Compound  Symmetry  experiment  Functional  Rigidity modulus μ of the isotropic aggregate [GPa]  Aggregate Young's modulus [GPa]  ν_iso  C11 [GPa]  C12 [GPa]  C13 [GPa]
rocksalt tantalum(IV) carbide  Fm3̄m  shear modulus = 220 GPa (B1, 300 K), Young's modulus = 550 GPa, Poisson's ratio = 0.24 (experiment of Brown et al. 1966), C11 = 550 GPa (B1, single crystal, neutron data), C12 = 150 GPa (B1, single crystal, neutron data)  DFT-PBEsol  232  570  0.226  784  127  127
YCu₂  Imma  -  RPBE  19.9  54.6  0.374  116  50.6  77.6